In the lab, unstrained CeO2 (Fm-3m) shows a volume of 13.18 Å³/atom (298 K, diffraction). When ceria (CeO2) (+1% uniaxial strain along [111]) is calculated with GGA-PBEsol, the cell volume per atom is 13.1 Å³ per atom.
When Ba2F12Ni3 in P-1 is calculated with r²SCAN+U, the ρ_calc is 4.73 g cm⁻³ and the decomposition energy (negative if stable) is 17 meV/atom.